Computed values

orthorhombic Nb<sub>5</sub>Pb (Cmmm); HSE06; calculated electronic band gap 0.00 eV
rhombohedral CsNdO<sub>2</sub> (R-3m); PBEsol; lowest zone-centre optic mode frequency (negative when imaginary) 47.32 1/cm
Co2Si-type distrontium germanide, CB electrons; r²SCAN + SOC (remark: The undoped crystal's own electrons and holes change the coefficient by 10 μV/K or more up to 10¹⁹ per cm³ at 900 K, and the second set's often at heavier doping and lower temperature too. Those values hang on the gap, and on giving electrons and holes the same relaxation time. r2SCAN usually makes a gap too narrow); maximum PF/τ at room temperature with a Seebeck coefficient of at least 100 μV/K in magnitude 2.8 ×10¹⁰ W/(m K² s)
monoclinic TlTaOBr<sub>2</sub>Cl<sub>2</sub> (C2); r²SCAN + SOC; r2SCAN band gap with spin-orbit coupling 1.76 eV
cubic Pd<sub>4</sub>SnSb<sub>12</sub> (Im-3); r²SCAN+rVV10; V<sub>zz</sub>(Pd) -0.84 ×10²¹ V/m²; Pd quadrupolar asymmetry parameter η<sub>Q</sub> 0.00; Pd NQCC (absolute value) 13.5 MHz; highest zero-field quadrupole resonance frequency of the Pd nuclei 4.04 MHz; V<sub>zz</sub>(Sn) 0.00 ×10²¹ V/m²; V<sub>zz</sub>(Sb) -7.65 ×10²¹ V/m²
Li2GeI4 (I4/mmm); rev-vdW-DF2; atomic volume 35.7 Å³/atom
epsilon-ferric oxide; r²SCAN+U; bulk modulus K 185 GPa; vs lab value: Fe2O3 (epsilon, orthorhombic, Pna21): bulk modulus = 173 GPa (nanostructure, synchrotron powder XRD in diamond anvil cell)
monoclinic molybdenum dioxide (P2<sub>1</sub>/c); r²SCAN+rVV10; atomic volume 11.2 Å³/atom; vs lab value: MoO2 (P42/mnm): volume = 11.02 Å³/atom (diffraction)
rhombohedral Ba<sub>4</sub>CaTe<sub>5</sub> (R-3m); r²SCAN+rVV10; ab-plane effective electron mass 0.38 m_e; c-axis electron effective mass 0.39 m_e
ThCoGe (Cmcm); r2SCAN; imaginary part of the interband dielectric function at 0.5 eV 50; imaginary part of the interband dielectric function at 0.75 eV 48; imaginary part of the interband dielectric function at 1 eV 47; imaginary part of the interband dielectric function at 1.25 eV 32; imaginary part of the interband dielectric function at 1.5 eV 21; imaginary part of the interband dielectric function at 2 eV 13
P6/mmm MgB2(10-10) on F-43m BAs(110); r²SCAN+rVV10 (remark: this method failed a lab check: work of separation); work of separation 2.10 J m⁻²
Cs3K2TlBr6 (C2/m); r²SCAN+rVV10; effective mass of electrons 0.74 m_e